Simulation summary

In the lab, Cu3VS4 (P-43m) shows a band gap of 1.3 eV (infrared absorption edge).
Task: estimate the HSE06 with spin-orbit coupling result for sulvanite Cu3VS4 (P-43m) (with r2SCAN cell and atomic positions).
Answer: calculated Eg 2.01 eV

Q: What does r2SCAN + SOC give for holes in Cu4TiS4 (I-42m)?
A: The Seebeck coefficient (1e+18 cm⁻³ doping, 300 K) is 690 μV K⁻¹, the Seebeck coefficient (1e+19 cm⁻³ doping, 300 K) is 492 μV K⁻¹, the Seebeck coefficient (1e+20 cm⁻³ doping, 300 K) is 298 μV K⁻¹ and the Seebeck coefficient (1e+21 cm⁻³ doping, 300 K) is 134 μV K⁻¹.

Q: What does r2SCAN+rVV10 with HSE06 band edges give for the HgF2(111)/trigonal La2O3(0001) heterointerface?
A: The VBO (film relative to the substrate) is -1.81 eV and the CBO (film relative to the substrate) is -4.60 eV.

Q: What does DFT-r2SCAN give for Ti4AlSnC2 (P-6m2)?
A: The volume per atom is 14.4 A^3/atom.

Q: What does DFT-r2SCAN give for RbCd3V3O11 (P21/c)?
A: The energy above the hull (EAH) is 0.0 meV per atom, the cohesive energy is 4.93 eV atom⁻¹ and the volumetric mass density is 4.87 g/cm3.

Q: What does DFT-r2SCAN give for MgGeP (P-3m1)?
A: The shear modulus μ is 30.8 GPa, the E-modulus is 78.9 GPa, the negative ratio of transverse to axial strain is 0.28, the volumetric mass density is 3.14 g/cm3, the bulk modulus is 60.3 GPa and the universal anisotropy index A^U is 0.82.

Q: What does r2SCAN+rVV10 give for RbTlSnSe3 (C2/m)?
A: The energy above the hull (EAH) is 46 meV per atom, the cohesive energy is 3.19 eV atom⁻¹, the volumetric mass density is 5.27 g/cm3 and the formation energy per atom including spin-orbit coupling is -0.705 eV atom⁻¹.

Q: What does DFT-r2SCAN give for Mn4NiIrAl2 (P-4m2)?
A: The plasma energy is 3.97 eV, the vF,rms is 4.25 ×10⁵ m/s, the λ × ρ0 is 13.9 ×10⁻¹⁶ Ω m², the smallest principal plasma frequency is 2.89 eV, the largest principal plasma frequency is 4.41 eV and the resistivity–mean free path product along the best axis is 11.6 ×10⁻¹⁶ Ω m².

Q: What does r2SCAN+U give for Ca2TaWO6 (P21/c) (T = 300 K)?
A: The ω at 50% κph accumulation (100 nm grains) is 80 1/cm and the ω at 90% κph accumulation (100 nm grains) is 266 1/cm.

Task: estimate the DFT-HSE06 result for Al3O4(OH) (Cc).
Answer: calculated Eg 6.00 eV

Task: estimate the r2SCAN+SOC result for Pt3Ag2 (P-3m1).
Answer: ΔEf -0.02 eV atom⁻¹

Q: What does DFT-r2SCAN give for a self-trapped hole in Ba3ZnPtO6 (R-3c)?
A: The energy gain of the trapped state over the delocalized state is 0.35 eV, the Et − Ev is 0.95 eV and the distortion energy E_dist is 0.60 eV.

Q: What does DFT-PBEsol give for Nb4AuGaC2 (P-6m2) (remark: without LO-TO splitting)?
A: The maximum zone-center phonon frequency (no LO-TO splitting) is 657 1/cm.

Task: estimate the DFT-r2SCAN result for La3Pd2Au9 (Immm).
Answer: plasma energy 3.33 eV, vF,rms 5.28 ×10⁵ m/s, λ × ρ0 25.2 ×10⁻¹⁶ Ω m², smallest principal plasma frequency 2.58 eV, largest principal plasma frequency 4.24 eV and resistivity–mean free path product along the best axis 15.8 ×10⁻¹⁶ Ω m²

Q: What does DFT-r2SCAN give for SnSi3 (P-4m2) (external pressure of 0.5 GPa)?
A: The lattice parameter a is 4.024 Å, the lattice constant c is 5.740 Å, the volumetric mass density is 3.626 g/cm3, the mean nearest-neighbour distance is 2.433 Å, the minimum first-shell distance around Sn is 2.556 Å and the first-shell Sn bond distance (max.) is 2.556 Å.

Task: estimate the r2SCAN+rVV10 result for Cu5AgP2 (P4/nmm).
Answer: ΔEf -0.07 eV atom⁻¹

Q: What does DFT-r2SCAN give for the MnIr4(101) surface (I4/m) (terminated by Mn over Ir and, on the other side, terminated by Ir over Ir, Ir and Ir)?
A: The mean E_surf is 2.80 J m-2 and the half the trace of the mean surface stress tensor (tensile positive) is 1.7 N/m.

Q: What does r2SCAN+rVV10 give for CsLiInBr3 (P21/m)?
A: The effective mass of holes in the b direction is 5.0 m0, the m*h (5° off [101]) is 8.5 m0 and the m*h (5° off [10−1]) is 48 m0.

When MgGeO3 (R-3) is measured, the density is 4.97 g/cm³ (ilmenite). When MgGeO3 (Pbca) is measured, the optical gap is 5.68 eV (polycrystal, 295 K, diffuse reflectance).
Task: estimate the r2SCANh result for ilmenite-type MgGeO3 (R-3).
Answer: calculated minimum direct band gap 6.06 eV, calculated electronic band gap Eg with SOC included 5.92 eV, volumetric mass density 5.01 g/cm3 and E_hull (compound itself excluded from the hull) 9 meV per atom

Task: estimate the r2SCAN+rVV10 result for PNF2 (Cmc21).
Answer: NN P–F separation 1.54 Å and NN P–N separation 1.55 Å

Q: What does DFT-r2SCAN give for Mo2Pd6Pt (C2/m)?
A: The Re(ε) at 633 nm is -4.2 and the ε2 at 633 nm is 41.

Task: estimate the r2SCAN+rVV10 result for a-Sn0.7W0.19Zn0.11Ox (remark: a learned potential made the glass).
Answer: gravimetric density 6.680 g/cm3, E-modulus 114.476 GPa, average cation CN 5.712, bond length averaged over all bonds 2.025 Å and energy of formation -1.842 eV atom⁻¹

Q: What does r2SCAN+SOC give for InGa3AlSb5 (R3m) (+1% equibiaxial strain in (0001))?
A: The volume per atom is 30.7 A^3/atom.

Measurements on undoped SrTiO3 (perovskite, I4/mcm) find a band gap of 3.22 eV (single crystal, 8 K, photoluminescence).
Q: What does DFT-HSE06 give for Te substituting for Ti in tetragonal SrTiO3 (I4/mcm) (1 in 8)?
A: The calculated largest energy gap near the Fermi level is 1.328 eV and the calculated occupied-unoccupied gap is 1.052 eV.